Task: estimate the HSE06 result for KNaBeGeCl$_{6}$ [R3] ((0001)-plane biaxial strain: +2%).
Answer: theoretical minimum direct band gap 5.327 eV, elastic strain energy 1.123 meV atom⁻¹ and average in-plane normal stress (+ tensile, − compressive) 0.338 GPa

Task: estimate the r2SCAN+SOC result for ZnAl$_{2}$SiN$_{4}$ [I$\bar{4}$2m] (same cell size and shape as ZnAl$_{2}$GeN$_{4}$).
Answer: theoretical minimum direct band gap 4.007 eV

Task: estimate the CAM-B3LYP result for Mg4HgZnO6 [C2/m].
Answer: theoretical minimum direct band gap 6.159 eV

Q: What does LDA give for Al3PAs2 [Pmm2] (on the lattice of Ga3PAs2)?
A: The theoretical minimum direct band gap is 1.386 eV.

Q: What does HSE06 give for Rb$_{2}$SrOsO$_{6}$ [Fm$\bar{3}$m]?
A: The theoretical minimum direct band gap is 2.136 eV.

Task: estimate the MS2 result for Mg2SeTe [R-3m].
Answer: theoretical minimum direct band gap 1.685 eV

Task: estimate the N12 result for the CsRbAu$_{2}$(110) surface [Amm2] (film thickness 12.1 Å).
Answer: theoretical minimum direct band gap 0.604 eV

Q: What does HSE06 give for Rb$_{2}$ZrCl$_{2}$I$_{4}$ [C2/m] ((001)-plane biaxial strain: +1.5%)?
A: The theoretical minimum direct band gap is 3.025 eV, the elastic strain energy is 1.022 meV atom⁻¹ and the average in-plane normal stress (+ tensile, − compressive) is 0.265 GPa.

Task: estimate the HSE06 result for Cd$_{7}$S$_{4}$Te$_{3}$ [R3m].
Answer: theoretical minimum direct band gap 0.636 eV and hole effective mass (harmonic mean over directions) 0.303 m_0

Task: estimate the GGA-PBEsol result for HfO2 [P42/nmc] (+5.4% shear strain between [001] and [110]).
Answer: theoretical minimum direct band gap 4.793 eV
Measurements on unstrained HfO2 (phase not stated) find a smallest direct gap of 5.9 eV.

Task: estimate the GW (G0W0 from PBE) result for KNa2Sb [Fm-3m] (+1.6% biaxial strain in the (001) plane, other dimensions held).
Answer: theoretical minimum direct band gap 1.406 eV
Experimentally, KNa2Sb (cubic, AlCu2Mn type, Fm-3m) has a band gap of 1.0 eV (p-type).

Task: estimate the r²SCAN result for the FrScSe$_{2}$(11$\bar{2}$0) surface [P6$_{3}$/mmc] (film thickness 4.0 Å).
Answer: theoretical minimum direct band gap 2.747 eV

Q: What does HSE06 give for NbRuAs [F$\bar{4}$3m]?
A: The theoretical minimum direct band gap is 2.522 eV.

Task: estimate the revPBE0+SOC result for Cd4Zn3Te7 [R3m].
Answer: theoretical minimum direct band gap 2.056 eV

Task: estimate the GGA-PBEsol result for Li$_{2}$PtBr$_{6}$ [Fm$\bar{3}$m].
Answer: theoretical minimum direct band gap 0.767 eV

Q: What does r²SCAN give for CaZrSe$_{2}$ [P6$_{3}$/mmc]?
A: The theoretical minimum direct band gap is 0.635 eV.

Q: What does GGA-PBEsol give for a 2D form of As$_{4}$S$_{3}$Te$_{3}$ (biaxial in-plane strain ε = -3%)?
A: The theoretical minimum direct band gap is 0.872 eV.

Q: What does B1WC give for Ag$_{2}$SbScSe$_{4}$ [Ama2]?
A: The theoretical minimum direct band gap is 1.327 eV.

Q: What does GGA-PBEsol give for MgCdSSe [Cm]?
A: The theoretical minimum direct band gap is 1.562 eV.

Q: What does DSH give for MgY$_{2}$SiO$_{6}$ [I4/m] (same cell size and shape as MgLa$_{2}$SiO$_{6}$)?
A: The theoretical minimum direct band gap is 6.509 eV.

Task: estimate the r²SCAN result for SrPbGe$_{2}$O$_{6}$ [Fm$\bar{3}$m] (uniaxial strain ε = +0.75% along [111]).
Answer: theoretical minimum direct band gap 0.629 eV

Task: estimate the HISS result for C10H6Ga2F4N4 [C2/m].
Answer: theoretical minimum direct band gap 5.475 eV

Q: What does HSE06 give for Ga3BAs4 [P-4m2] (on the lattice of Ga3BP4)?
A: The theoretical minimum direct band gap is 0.945 eV.

Task: estimate the HSE06 result for the (100) surface of KNaCdSnS4 [I-4] (10.5 Å film).
Answer: theoretical minimum direct band gap 2.963 eV

Q: What does HSE06 give for Sn$_{2}$Si$_{5}$C [I$\bar{4}$]?
A: The theoretical minimum direct band gap is 0.908 eV.

Task: estimate the r2SCAN50 result for InScGe2O7 [C2].
Answer: theoretical minimum direct band gap 8.277 eV

Q: What does r²SCAN give for KNO3 [R3m]?
A: The theoretical minimum direct band gap is 3.524 eV.

Task: estimate the HSE06 result for Sr$_{2}$ZnPAs [Cmc2$_{1}$].
Answer: theoretical minimum direct band gap 1.226 eV

Q: What does CAM-B3LYP give for Rb2K2SeS [Pmn21] (-1% biaxial strain in the (010) plane)?
A: The theoretical minimum direct band gap is 5.722 eV.

Task: estimate the HSE06 result for Ag$_{2}$CO$_{3}$ [P2$_{1}$/m] (external pressure of 8 GPa).
Answer: theoretical minimum direct band gap 2.753 eV

Q: What does r2SCAN0 give for MgZnO$_{2}$ [P$\bar{4}$m2] ((001) biaxial strain, ε$_{∥}$ = -4.5%, ε$_{⊥}$ = 0)?
A: The theoretical minimum direct band gap is 4.746 eV.
Experimentally, MgZnO2 (alloy, P63mc) has a band gap of 4.5 eV (film).

Q: What does r2SCAN+rVV10 give for ZrSn$_{2}$Se$_{6}$ [P$\bar{3}$m1]?
A: The theoretical minimum direct band gap is 1.156 eV.